Ba3Pd3Zn8 (space group Immm); DFT (r2SCAN); volume: 22.1 Å^3/atom
SrPtO3 (space group Cmcm); r2SCAN+D3(BJ); volume: 12.3 Å^3/atom
Zr₂InBi₂ (space group P4/mbm); r2SCAN+rVV10; volume: 25.1 Å^3/atom
BaSr4Ca3 (space group P4/mmm); DFT (r2SCAN); volume: 51.8 Å^3/atom
ZnC₄O₄·2H₂O (space group C2/c); r2SCAN+rVV10; volume: 9.7 Å^3/atom [measured: volume = 10.27 Å³/atom (295 K, diffraction)]
Cu₂Fe₂Ge₄O₁₃ (space group P2₁/m); r2SCAN+U; volume: 12.0 Å^3/atom [measured: volume = 11.85 Å³/atom (320 K, diffraction)]
ordered Cd₀.₇₅Hg₀.₂₅Se₀.₅S₀.₂₅Te₀.₂₅ (space group Cm); AM05; volume: 29.3 Å^3/atom
BaPd2In (space group R-3m); DFT (r2SCAN); volume: 26.0 Å^3/atom
Sr₂Ni₂As₂N (space group C2/m), -1% [001] uniaxial strain; DFT (r2SCAN); volume: 18.8 Å^3/atom
ordered Hf₀.₇₅Zr₀.₂₅ (space group Imm2); DFT (r2SCAN); volume: 22.6 Å^3/atom
BaHf(BO₃)₂ (space group R3̄); r2SCAN0; volume: 12.9 Å^3/atom [measured: BaHf(BO3)2 (R3c): volume = 13.00 Å³/atom (295 K, diffraction)]
ordered InSb₀.₆As₀.₄ (space group C2); hybrid DFT (HSE06); volume: 32.2 Å^3/atom
BaReO3 (space group P63/mmc); hybrid DFT (HSE06); volume: 13.4 Å^3/atom
C18H10F4N2O5Zn (space group P-1); r2SCAN+rVV10; volume: 10.1 Å^3/atom
lithium tetrathioantimonate (space group I4/mmm), under an applied pressure of 1.5 GPa; DFT-PBEsol; volume: 16.7 Å^3/atom
Hf2TiNbN4 (space group P2/m); MACE-MPA-0 (machine-learned potential); volume: 11.0 Å^3/atom
Tl₃Tm₂BiSe₆ (space group C2/m); r2SCAN+rVV10; volume: 28.3 Å^3/atom
Cs₂ZrCl₄F₂ (space group C2/m); rev-vdW-DF2; volume: 29.3 Å^3/atom
Ba₃MgO (space group Pm3̄m), -1% (001) biaxial strain; hybrid DFT (HSE06); volume: 35.1 Å^3/atom
L12 NpGa₃; DFT (LDA); volume: 17.8 Å^3/atom
SrBi4Fe4TiO15 (space group Cm); r2SCAN+U; volume: 13.5 Å^3/atom
ordered Mg₀.₅Zn₀.₅Se₀.₅S₀.₅ (space group P1), -1.2% (001) biaxial strain; PET-MAD-S 1.6 (machine-learned potential); volume: 22.0 Å^3/atom
ordered CdS₀.₂₅Se₀.₇₅ (space group R3m), -1% (0001) biaxial strain; Stillinger-Weber (force field); volume: 26.6 Å^3/atom
LuRhPo (space group F4̄3m); DFT (r2SCAN); volume: 23.5 Å^3/atom